First-principles data

We ran PBEsol+DMFT on Co2Al2Ge (P-3m1) and found that its γ is 9.050 mJ/(mol K²). We ran r2SCAN meta-GGA on CaAu4Sn5 (Immm) and found that its E_above_hull is 61 meV atom⁻¹, its atomization energy per atom is 3.47 eV/atom, its density of states at the Fermi level is 0.39 per eV per atom, its bare electronic specific heat coefficient γ is 9.3 mJ/(mol K²), its crystal density is 9.12 g/cm³ and its formation enthalpy with spin-orbit coupling is -0.276 eV/atom. When CrB-type tungsten monoboride (WB) is calculated with r2SCAN meta-GGA, the mass-specific heat capacity at 300 K is 0.198 J g⁻¹ K⁻¹ and the Cel is 0.6 J/(mol K). We ran r2SCAN meta-GGA on Sc3Ir2PdSn3 (P-62m) and found that its E_above_hull is 0.0 meV atom⁻¹, its atomization energy per atom is 5.35 eV/atom, its density of states at the Fermi level is 0.18 per eV per atom, its bare electronic specific heat coefficient γ is 3.96 mJ/(mol K²), its crystal density is 9.67 g/cm³ and its formation enthalpy with spin-orbit coupling is -0.874 eV/atom. We ran r2SCAN meta-GGA on KZnBe3F9 (P-6c2) and found that its phonon entropy Sph(50 K) is 28 J/(mol K), its phonon entropy Sph(100 K) is 90 J/(mol K), its phonon entropy Sph(200 K) is 207 J/(mol K), its phonon entropy Sph(298 K) is 301 J/(mol K), its phonon entropy Sph(600 K) is 505 J/(mol K) and its phonon entropy Sph(1000 K) is 673 J/(mol K). When Zr3CBi (Cmmm) is calculated with r2SCAN meta-GGA, the E_above_hull is 85 meV atom⁻¹, the atomization energy per atom is 6.02 eV/atom, the density of states at the Fermi level is 0.63 per eV per atom, the bare electronic specific heat coefficient γ is 7.35 mJ/(mol K²), the crystal density is 8.18 g/cm³ and the formation enthalpy with spin-orbit coupling is -0.612 eV/atom. We ran PET-OMAD-S (machine-learned potential) on Cu2InBSe4 (I-4) and found that its direction-averaged CLTE at 300 K is 8.316 ppm/°C, its Grüneisen coefficient at a temperature of 300 K is 0.986, its Cp (300 K) is 182.96 J/(mol K) and its absolute entropy at 298.15 K is 272.56 J/(mol K). When Ca2NdRuO6 (Pc) is calculated with r2SCAN+rVV10, quasi-harmonic to first order, at constant pressure, with the electrons' part, if any, the heat capacity at constant pressure at 300 K (r2SCAN) is 200 J/(mol K). When ordered ZnTe0.5Se0.5 (I-42d) is calculated with r2SCAN+rVV10, the constant-volume heat capacity at 50 K is 18.4 J/(mol K), the constant-volume heat capacity at 100 K is 35.0 J/(mol K), the constant-volume heat capacity at 200 K is 45.2 J/(mol K), the constant-volume heat capacity at 298 K is 47.6 J/(mol K), the constant-volume heat capacity at 600 K is 49.4 J/(mol K) and the constant-volume heat capacity at 1000 K is 49.6 J/(mol K). When antifluorite Rh2As is calculated with r2SCAN meta-GGA, the E_above_hull is 0.0 meV atom⁻¹, the atomization energy per atom is 5.11 eV/atom, the density of states at the Fermi level is 0.34 per eV per atom, the bare electronic specific heat coefficient γ is 2.40 mJ/(mol K²) and the crystal density is 10.11 g/cm³. When Li3RhAl4 (I4/mmm) is calculated with r2SCAN, harmonic, the first phonon band gap edge ratio from r2SCAN (upper/lower, 1 when there is no gap) is 1.44, the zero-point vibrational energy (ZPVE) from the r2SCAN meta-GGA is 54.4 meV atom⁻¹ and the harmonic vibrational entropy at 298 K from r2SCAN is 172.8 J/(mol K). When Ta3Mn8Al (P3m1) is calculated with r2SCAN meta-GGA, the E_above_hull is 27 meV atom⁻¹, the atomization energy per atom is 4.54 eV/atom, the density of states at the Fermi level is 0.57 per eV per atom, the bare electronic specific heat coefficient γ is 16.1 mJ/(mol K²), the crystal density is 10.2 g/cm³ and the formation enthalpy with spin-orbit coupling is -0.105 eV/atom. We ran r2SCAN meta-GGA on HfGa2Al (I-4m2) and found that its E_above_hull is 0.0 meV atom⁻¹, its atomization energy per atom is 4.35 eV/atom, its density of states at the Fermi level is 0.25 per eV per atom, its bare electronic specific heat coefficient γ is 2.36 mJ/(mol K²), its crystal density is 8.51 g/cm³ and its formation enthalpy with spin-orbit coupling is -0.445 eV/atom. We ran PBEsol+DMFT on a Ta2VFe(1 1 0) slab (P4/mmm) (film thickness 6.5 Å) and found that its γ is 25.668 mJ/(mol K²). When NbW4Mo5 (P4/mmm) is calculated with r2SCAN meta-GGA, the E_above_hull is 8 meV atom⁻¹, the atomization energy per atom is 6.69 eV/atom, the density of states at the Fermi level is 0.51 per eV per atom, the bare electronic specific heat coefficient γ is 12.1 mJ/(mol K²), the crystal density is 13.62 g/cm³ and the formation enthalpy with spin-orbit coupling is -0.035 eV/atom. We ran PET-MAD, harmonic, at constant volume, on a structure that the potential relaxed and DFT didn't on Y2ZnAs2Se (R3m) and found that its MLIP harmonic CV(298 K) is 143.4 J/(mol K). We ran PBEsol+DMFT on TiPtAl5 (P4/mmm) and found that its γ is 8.862 mJ/(mol K²). When CaLaMnC2 (Pnma) (double counting: fixed, bands: pbesol, kelvin: 600) is calculated with PBEsol+DMFT at 600 K with a fixed double counting, the magnetic-ion share of the DMFT DOS at the gap edge where that share is smaller (0 if gapless or if a wide band sets the gap) is 0.00 % and the electronic heat capacity coefficient by DMFT is 13.0 mJ/(mol K²). When TaCo3 (R-3m) is calculated with r2SCAN meta-GGA, the constant-volume heat capacity at 50 K is 19.6 J/(mol K), the constant-volume heat capacity at 100 K is 55.2 J/(mol K), the constant-volume heat capacity at 200 K is 84.4 J/(mol K), the constant-volume heat capacity at 298 K is 92.4 J/(mol K), the constant-volume heat capacity at 600 K is 98.0 J/(mol K) and the constant-volume heat capacity at 1000 K is 99.2 J/(mol K). When HfTaB3 (Cmcm) is calculated with r2SCAN meta-GGA, the E_above_hull is 18 meV atom⁻¹, the atomization energy per atom is 7.56 eV/atom, the density of states at the Fermi level is 0.14 per eV per atom, the bare electronic specific heat coefficient γ is 1.60 mJ/(mol K²), the crystal density is 12.51 g/cm³ and the formation enthalpy with spin-orbit coupling is -0.981 eV/atom. We ran PBEsol+DMFT on Hf2Mo (Cmcm) and found that its γ is 8.385 mJ/(mol K²). When Rh2Sn (Pnma) is calculated with r2SCAN meta-GGA, the E_above_hull is 0.0 meV atom⁻¹, the atomization energy per atom is 5.09 eV/atom, the density of states at the Fermi level is 0.55 per eV per atom, the bare electronic specific heat coefficient γ is 3.90 mJ/(mol K²), the crystal density is 11.42 g/cm³ and the formation enthalpy with spin-orbit coupling is -0.369 eV/atom. When PtNi4 (I4/m) (-3% [110] uniaxial strain) is calculated with PBEsol+DMFT, the γ is 71.80 mJ/(mol K²). We ran r2SCAN meta-GGA on HfTa5Ru6 (Cmmm) and found that its E_above_hull is 75 meV atom⁻¹, its atomization energy per atom is 7.42 eV/atom, its density of states at the Fermi level is 0.94 per eV per atom, its bare electronic specific heat coefficient γ is 26.4 mJ/(mol K²), its crystal density is 14.65 g/cm³ and its formation enthalpy with spin-orbit coupling is -0.438 eV/atom. When non-crystalline Si32.1Sr7.5O37.4N22.9 is calculated with r2SCAN+rVV10 (remark: a learned potential made the glass), the vibrational entropy at 300 K is 1.74 k_B per atom and the zero-point energy (ZPE) is 98.9 meV atom⁻¹. We ran r2SCAN+U+rVV10 on O3-nickel(IV) oxide (NiO2) and found that its phonon entropy Sph(50 K) is 1.5 J/(mol K), its phonon entropy Sph(100 K) is 6.0 J/(mol K), its phonon entropy Sph(200 K) is 19.8 J/(mol K), its phonon entropy Sph(298 K) is 35.7 J/(mol K), its phonon entropy Sph(600 K) is 76.5 J/(mol K) and its phonon entropy Sph(1000 K) is 111.9 J/(mol K). When ScIrRuAs2 (F222) is calculated with PBEsol+DMFT, the γ is 5.410 mJ/(mol K²). When Ti2MoSi6 (C222) is calculated with PET-OMAD-S (machine-learned potential), the min. optical phonon freq. at Γ (imag. as negative) is 133.9 cm⁻¹, the direction-averaged CLTE at 300 K is 9.327 ppm/°C, the Grüneisen coefficient at a temperature of 300 K is 1.641, the Cp (300 K) is 196.65 J/(mol K) and the absolute entropy at 298.15 K is 190.44 J/(mol K). We ran r2SCAN meta-GGA on Sc2Fe3Co (P63/mmc) and found that its E_above_hull is 22 meV atom⁻¹, its atomization energy per atom is 4.69 eV/atom, its density of states at the Fermi level is 0.37 per eV per atom, its bare electronic specific heat coefficient γ is 5.16 mJ/(mol K²) and its crystal density is 6.02 g/cm³. We ran r2SCAN meta-GGA on D019 Ni3Sn and found that its E_above_hull is 8 meV atom⁻¹, its atomization energy per atom is 4.43 eV/atom, its density of states at the Fermi level is 0.51 per eV per atom, its bare electronic specific heat coefficient γ is 4.80 mJ/(mol K²), its crystal density is 9.77 g/cm³ and its formation enthalpy with spin-orbit coupling is -0.126 eV/atom. In experiments on Ni3Sn (P63/mmc), the Sommerfeld coefficient is 9 mJ/(mol K²) (from the heat capacity, on a polycrystal) and the formation enthalpy is -99.6 kJ/mol (LT, 298 K, nominal composition Ni0.74Sn0.26, tin solution calorimetry). We ran PBEsol+DMFT on FeGaAl (I4mm) (6 GPa) and found that its γ is 1.176 mJ/(mol K²). We ran PBEsol+DMFT on Pd3Se4 (C2/m) and found that its γ is 7.385 mJ/(mol K²).